Sn₂TiO₄ (P4₂/mbc, tetragonal) by r²SCAN+rVV10 → net magnetization 0.00 Bohr magnetons per atom
NiSnSe (P213) by LDA → density of states within about 0.4 eV of the Fermi energy 0.379 states/eV per atom
Os₃ScB₄ (P6₃/m, hexagonal) by r²SCAN → density ρ 12.90 g/cm³, E_coh per atom 7.01 eV per atom, density of states at the Fermi level 0.22 per eV per atom
NiPb₂BaO₆ (P3̄1m, trigonal) by GGA-PBE → volume per atom 17.7 Å³ per atom
Ni₂USi₂ (P4/nmm, tetragonal) by r²SCAN → elastic shear modulus 82 GPa, E 208 GPa
TlInO2 (R-3m) by DD-r²SCANH with spin-orbit coupling → smallest vertical gap relative to the band gap Eg, both from DD-r2SCANH 0.68 eV
GaInCdTe₄ (I4̄, tetragonal) by DD-RSH-CAM with spin-orbit coupling → theoretical band gap 1.26 eV
CuMgO₂ (P4̄m2, tetragonal) by MACE-MPA-0 (machine-learned potential) → formation enthalpy -1.63 eV per atom
TaP (I4₁md, tetragonal) by r²SCAN → density ρ 11.19 g/cm³, E_compound − E_competing phases -189 meV per atom, E_coh per atom 6.70 eV per atom, density of states at the Fermi level 0.04 per eV per atom; vs experiment: density 11.1 g/cm³ (given as specific gravity)
fcc Ir (Fm-3m), at 12 GPa by r²SCAN → volume per atom 13.8 Å³ per atom; vs experiment: Ir (Fm-3m) at ambient pressure: volume 14.15 Å³/atom (diffraction)
PbGd₃N (Pm3̄m, cubic) by r²SCAN → elastic shear modulus 51.4 GPa, E 129 GPa
Rh₄TmB₄ (P4₂/nmc, tetragonal) by r²SCAN, quasi-harmonic to first order → average linear CTE at 300 K (r2SCAN) 8.0 10⁻⁶/K, linear thermal expansivity α averaged from 300 K to 1000 K using the r2SCAN meta-GGA 9.2 10⁻⁶/K, mode-averaged Grüneisen parameter at 300 K calculated with the r²SCAN functional 1.93, r2SCAN thermal pressure coefficient at 300 K 5.81 MPa/K
Bi₂Cu₃ (P3̄m1, trigonal) by GGA-PBEsol → density of states within about 0.2 eV of the Fermi energy 0.369 states/eV per atom, elastic stiffness c11 81.28 GPa, elastic stiffness c12 78.38 GPa, elastic stiffness c13 72.75 GPa, elastic stiffness c33 98.44 GPa, elastic stiffness c44 41.66 GPa
rock-salt AgBr (Fm3̄m, cubic) by HSE06 → theoretical band gap 1.84 eV; vs experiment: band gap 2.6 eV (optical excitation energy)
BaLaTi2O5 (P4/mmm) by PBEsol+DMFT at 600 K → magnetic-ion share of the DMFT DOS at the gap edge where that share is smaller (0 if gapless or if a wide band sets the gap) 0.0 %
RbBaScH6 (P-6) by DD-r²SCANH with spin-orbit coupling → theoretical band gap 4.22 eV